Ga2Se2Te (Immm) by HISS -> volume per atom 24.8 Å³/atom; vs measured: Ga2Se2Te (I41md): volume = 28.26 Å³/atom (diffraction)